Crystal & Symmetry & System & Functional & Remark & Calculated bandgap energy [eV] & experimental value \\
\hline
Cd3Mg2SeTe4 & I-4m2, #119 & - & M06-SX & - & 2.00 & - \\
BaZrTeO6 & P-31c, #163 & - & r²SCAN & - & 3.53 & - \\
MoAlB MAB phase & Cmcm, #63 & - & r²SCAN & - & 0.00 & band gap = 0 eV (a metal, no gap) \\
MgSb2O4 & P4_2/mbc, #135 & - & an optimally tuned hybrid with spin-orbit coupling & - & 4.11 & - \\
AgSe2O5 & C2/c, #15 & -4.5% biaxial strain in the (001) plane & optB88-vdW & - & 0.00 & - \\
TlSmS2 & R-3m, #166 & - & GW (G₀W₀@r2SCAN) & 4f levels left out & 2.75 & - \\
UP2O6F2 & P-3m1, #164 & - & HSE & - & 3.42 & - \\
Ga2Al2As3Sb & R3m, #160 & - & HISS+SOC & - & 0.76 & - \\
Tl2Mg2US6 & C2/m, #12 & - & HSE & - & 2.13 & - \\
Cr3Mn3B8 & Pmm2, #25 & - & r²SCAN & - & 0.00 & - \\
Ca2MnTaO6 & P-1, #2 & - & HSE & - & 2.93 & - \\
Zn8Se7S & F-43m, #216 & - & HSE & - & 2.47 & - \\